Simulation summary

Crystal  Symmetry  Case  observed  Functional  Remark  Result
K₂AgSb₃O₉  Pn3̄  Ho-for-Ag substitution, in the growth limit that most favours this defect  -  r²SCAN with HSE06 band edges  further charges may be stable  formation energy at the VBM for charge state +2 -1.35 eV; formation energy at the VBM for charge state 0 4.22 eV
F-43m YNiSb(110) on P-4m2 Ga2AsP(112) [zincblende (110)]  -  -  -  r²SCAN+rVV10 with HSE06 band edges  -  valence band offset ΔEv (positive if lower in the substrate) 0.50 eV; conduction band offset ΔEc (positive if lower in the substrate) -0.86 eV
tripotassium arsenide  P6₃/mmc  -  -  r²SCAN+rVV10  -  bulk modulus B 16 GPa
Al2(SO4)(OH)3Cl·6H2O  C2/c  -  -  r²SCAN+rVV10  -  B 44.8 GPa
CeCrS₃  Pnma  -  -  r²SCAN+U and PBEsol+U  -  max. polar LO freq. 377 cm^-1
tin(II) oxide  Pmn2₁  -  SnO (P4/nmm): smallest direct gap 2.5 eV  GW (G₀W₀@r²SCAN)  -  theoretical smallest direct gap 3.140 eV
ZrNbZn₁₇  R3m  -  -  DFT-r2SCAN  -  average volume of zirconium atoms by Bader partitioning 16.5 Å³; average volume of niobium atoms by Bader partitioning 18.2 Å³; average volume of zinc atoms by Bader partitioning 14.2 Å³
Ba2PrInSe5  Cmc21  -  -  r²SCAN+rVV10  -  valence-band separation Ev1 − Ev2 0.00 eV
CaLaBiTe  R3m  n-type conduction  -  r²SCAN+SOC  The undoped crystal's own electrons and holes change the coefficient by 10 μV/K or more up to 10¹⁸ per cm³ at 300 K, up to 10¹⁹ at 600 K and up to 10²⁰ at 900 K, and the second set's often at heavier doping and lower temperature too. Those values hang on the gap, and on giving electrons and holes the same relaxation time. r2SCAN usually makes a gap too narrow. HSE06 gives these bands a gap of 0.14 eV  Seebeck coefficient (1e+18 cm⁻³ doping, 900 K) -102 uV/K; Seebeck coefficient (1e+19 cm⁻³ doping, 900 K) -127 uV/K; Seebeck coefficient (1e+20 cm⁻³ doping, 900 K) -196 uV/K; Seebeck coefficient (1e+21 cm⁻³ doping, 900 K) -82 uV/K
MoPtGa  Cmmm  +1% strain applied along the [100] axis  -  DFT-PBEsol  -  DOS within ~0.2 eV of EF 0.626 states/eV per atom; E_strain 0.509 meV atom⁻¹; stress along the uniaxial loading direction (positive for tension) 0.724 GPa
BaZnSn  P63/mmc  (11-20) surface, 9.3 Å film  -  DFT-HSE06  doubtful: this k-mesh is coarse for a metal  surface electron affinity (EA) 2.76 eV
K2Tl3Br5  C2/m  -  -  r²SCAN+rVV10  -  hull distance 66 meV atom⁻¹; cohesive energy 2.93 eV atom⁻¹; mass per unit volume 5.13 g cm⁻³; formation enthalpy with spin-orbit coupling -1.249 eV atom⁻¹
Sr3Fe3SbSi2O14  P321  -  ordered moment 4.31 μB (for Fe, 1.8 K, neutron powder diffraction)  DFT-HSE06  -  largest absolute integrated magnetization in any Fe atomic sphere 3.87 μB; largest absolute integrated magnetization in any O atomic sphere 0.16 μB
hexagonal Ru(101̄1) on tetragonal Sr₃SiO₅(110)  -  -  -  r²SCAN+rVV10  -  shortest interfacial contact distance 2.02 Å; potential step due to the interface dipole 2.63 eV
rhombohedral calcium monouranate  -  holes  -  r²SCAN+SOC  -  Seebeck coefficient (1e+18 cm⁻³ doping, 900 K) 895 uV/K; Seebeck coefficient (1e+19 cm⁻³ doping, 900 K) 697 uV/K; Seebeck coefficient (1e+20 cm⁻³ doping, 900 K) 499 uV/K; Seebeck coefficient (1e+21 cm⁻³ doping, 900 K) 301 uV/K
Cd₃Se₂S  Cc  Se on the Cd site, 4a position (0.0, 0.24, 0.51), optimal growth conditions for forming this defect  -  r²SCAN+rVV10 with HSE06 band edges  further charges may be stable  formation energy at the VBM for charge state +2 0.88 eV; formation energy at the VBM for charge state +1 1.05 eV; formation energy at the VBM for charge state 0 1.64 eV
SrPuN₂  R3̄m  -  -  DFT-r2SCAN  -  average electron effective mass 0.79 m_e
AgRuO₃ (101̄4)  R3̄  terminated by Ag over RuO, from the bulk band edges  -  DFT-HSE06  -  surface electron affinity (EA) 5.34 eV
IrPt₅  P2/m  -  -  LDA (VWN)  -  theoretical E_gap 0.00 eV
cubic ScF₃(110) on rock-salt LiF(100), fit 2  -  -  -  r²SCAN+rVV10  -  work of separation 0.422 J/m²; shortest interfacial contact distance 1.84 Å; potential step due to the interface dipole 3.72 eV
orthorhombic Ni₂Ge(001) on Ruddlesden-Popper Ba₂ZrS₄(001)  -  -  -  r²SCAN+rVV10  -  shortest interfacial contact distance 2.13 Å; potential step due to the interface dipole 1.76 eV
orthorhombic cobalt ditelluride  Pnnm  -  -  DFT-r2SCAN  -  Vzz(Co) -1.85 ×10²¹ V/m²; quadrupole asymmetry parameter for cobalt 0.97; Co quadrupolar coupling constant CQ (absolute value) 18.7 MHz; highest Co NQR frequency 3.61 MHz; Vzz(Te) 36.1 ×10²¹ V/m²; quadrupole asymmetry parameter for tellurium 0.43
Ti₄AlC₃  P6₃/mmc  -  -  anisotropic Eliashberg theory in r²SCAN  -  superconducting transition temperature from anisotropic Eliashberg theory in r2SCAN, including any correction for spin-orbit coupling 0.0 K
Mn₅Ge₂  Ibam  -  -  DFT-r2SCAN  -  average volume of manganese atoms by Bader partitioning 12.7 Å³; average volume of germanium atoms by Bader partitioning 19.2 Å³